crystal & space group & method & κ$_{L}$ along a at 300 K (BTE, r2SCAN) [W/mK] & κ$_{lat}$,b (300 K, BTE, r2SCAN) [W/mK] & lattice contribution to the c-axis thermal conductivity at 300 K from Boltzmann transport theory at the r2SCAN level [W/mK] & phonon MFP at 50% of cumulative κ$_{L}$ at 300 K from the Boltzmann transport equation with r2SCAN [nm] & Tr(κ$_{L}$)/3 of the isotopically pure material at 300 K (BTE, r2SCAN functional) [W/mK] & r2SCAN BTE 4ph share of heat-carrying phonon scattering at T = 300 K [%] & measured \\
\hline
TiSi$_{2}$O$_{6}$ & C2/c, no. 15 & r²SCAN & 9.01 & 9.25 & 13.76 & 32.4 & 10.72 & 10.9 & - \\
Mg2Zn3SeS4 & I-4m2 & r²SCAN & 15.58 & 15.58 & 8.68 & 109.0 & 13.95 & 12.7 & - \\
Al$_{2}$Cu$_{2}$Te$_{3}$Se & C2, no. 5 & r²SCAN & 8.04 & 7.07 & 7.88 & 155.9 & 7.81 & 13.4 & - \\
Al$_{6}$TeO$_{12}$ & P$\bar{1}$, no. 2 & r²SCAN & 15.92 & 21.12 & 12.57 & 78.2 & 15.99 & 2.0 & - \\
chalcopyrite GaCuTe$_{2}$ & - & r²SCAN & 11.74 & 11.74 & 11.77 & 169.3 & 12.00 & 15.2 & thermal conductivity = 0.064 W/(cm K) (chalcopyrite), thermal conductivity = 7.4 W/(m K) (300 K) \\
strontium gallium nitride (Sr$_{3}$Ga$_{3}$N$_{5}$) & P$\bar{1}$, no. 2 & r²SCAN & 3.84 & 3.48 & 4.00 & 77.3 & 3.69 & 7.3 & - \\
copper indium gallium selenide (Cu$_{3}$In$_{2}$GaSe$_{6}$) & C2, no. 5 & r2SCAN+rVV10 & 5.60 & 5.82 & 6.08 & 212.7 & 5.84 & 16.1 & - \\
WSeS & Pm, no. 6 & r2SCAN+rVV10 & 63.25 & 81.17 & 1.43 & 185.2 & 51.74 & 2.0 & - \\